{"compound": "tetragonal VHfGe", "space_group": "P4/nmm, #129", "method": "PET-OMat-S (machine-learned potential)", "E_form [eV per atom]": -0.62}
{"compound": "tetragonal BiTl3Te4", "space_group": "I4/mmm, #139", "method": "mBEEF", "remark": "doubtful: it includes the strain energy of another functional's geometry", "E_form [eV per atom]": -0.21}
{"compound": "monoclinic Be8CuAg15Ge8O32", "space_group": "C2, #5", "method": "HSE06", "E_form [eV per atom]": -1.37}
{"compound": "trigonal CrYTeO6", "space_group": "P-31c, #163", "method": "r²SCAN+U", "E_form [eV per atom]": -2.41}
{"compound": "hexagonal Os2NaCs3O9", "space_group": "P6_3/mmc, #194", "method": "r2SCAN", "E_form [eV per atom]": -1.55}
{"compound": "Cu2GeTe2.267Se0.733", "space_group": "Imm2", "system": "random alloy", "method": "r²SCAN+rVV10", "E_form [eV per atom]": -0.13}
{"compound": "orthorhombic PtNi5Co2", "space_group": "Pbam, #55", "method": "r2SCAN", "E_form [eV per atom]": -0.03}
{"compound": "cubic magnesium nitrate", "space_group": "Pa-3, #205", "method": "r2SCAN", "E_form [eV per atom]": -0.94, "expt.": "formation enthalpy = -790.7 kJ/mol (298 K)"}
{"compound": "hexagonal Ni2Sb2Se5", "space_group": "P6_3/mmc, #194", "method": "r²SCAN+rVV10", "E_form [eV per atom]": -0.28}
{"compound": "tetragonal MgY2GeC", "space_group": "P4/mmm, #123", "method": "r2SCAN", "E_form [eV per atom]": -0.59}
{"compound": "cubic HfFeTe", "space_group": "F-43m, #216", "method": "r²SCAN+rVV10", "E_form [eV per atom]": -0.37}
{"compound": "triclinic SnAl2ZnO6", "space_group": "P1, #1", "method": "r²SCAN+rVV10", "E_form [eV per atom]": -2.58}
{"compound": "tetragonal Cu3Pd", "space_group": "I4/mmm, #139", "method": "r2SCAN", "E_form [eV per atom]": -0.09}
{"compound": "triclinic C9H17Cl4N3O5Pt", "space_group": "P-1, #2", "method": "r²SCAN+rVV10", "E_form [eV per atom]": -0.44}
{"compound": "rhombohedral Sn2Na3ClF6", "space_group": "R-3c, #167", "method": "optB88-vdW", "E_form [eV per atom]": -2.57}
{"compound": "tetragonal Mg2Y2La", "space_group": "I4/mmm, #139", "method": "r2SCAN", "E_form [eV per atom]": -0.08}
{"compound": "BaSrNi2Si2", "space_group": "P4mm", "method": "HSE06", "E_form [eV per atom]": -0.48}
{"compound": "Hg2SeS", "space_group": "P3m1", "method": "r2SCAN", "E_form [eV per atom]": -0.22}
{"compound": "trigonal Ti2MnNiN4", "space_group": "P3m1, #156", "method": "r2SCAN", "E_form [eV per atom]": -1.01}
{"compound": "orthorhombic Rb4IBr3", "space_group": "Cmmm, #65", "method": "r²SCAN+rVV10", "E_form [eV per atom]": -1.91}
{"compound": "B2 CoTi", "space_group": "Pm-3m, #221", "method": "r2SCAN", "E_form [eV per atom]": -0.41, "expt.": "formation enthalpy = -82.6 kJ/mol (298 K, direct synthesis calorimetry)"}
{"compound": "ZrPt5", "space_group": "Cmmm", "method": "rev-vdW-DF2", "remark": "doubtful: it includes the strain energy of another functional's geometry", "E_form [eV per atom]": -0.72}
{"compound": "cubic Zn3Fe", "space_group": "Pm-3m, #221", "method": "r2SCAN", "E_form [eV per atom]": -0.02}
{"compound": "trigonal SnInCu6", "space_group": "P-3m1, #164", "system": "2 + 2 superlattice", "method": "SCAN+rVV10", "remark": "doubtful: it includes the strain energy of another functional's geometry", "E_form [eV per atom]": -0.01}
{"compound": "orthorhombic indium arsenate", "space_group": "C222_1, #20", "method": "LDA", "E_form [eV per atom]": -1.53, "expt.": "InAsO4 (phase not stated): formation enthalpy = -233.8 kcal/mol, or -1.69 eV/atom (298 K)"}
{"compound": "tetragonal Ta2Hf3C3N2", "space_group": "I4/mmm, #139", "method": "PBEsol", "E_form [eV per atom]": -1.23}
{"compound": "tetragonal Cu4NiY5", "space_group": "P4/mmm, #123", "method": "r2SCAN", "E_form [eV per atom]": -0.24}
{"compound": "orthorhombic trimanganese carbide", "space_group": "Cmcm, #63", "method": "r2SCAN", "E_form [eV per atom]": 0.06, "expt.": "Mn3C (Pnma): formation enthalpy = -0.039 eV/atom (298 K)"}
{"compound": "hexagonal tantalum arsenide", "space_group": "P6_3/mmc, #194", "method": "r2SCAN", "E_form [eV per atom]": -0.53}
{"compound": "monoclinic Hf2MnIn2S6", "space_group": "C2/m, #12", "method": "PBEsol", "E_form [eV per atom]": -1.04}
{"compound": "Sc4Zr4In", "space_group": "I4/mmm", "method": "r2SCAN", "E_form [eV per atom]": -0.07}
{"compound": "hexagonal Ni2SrBaO6", "space_group": "P-6m2, #187", "method": "r2SCAN", "E_form [eV per atom]": -1.93}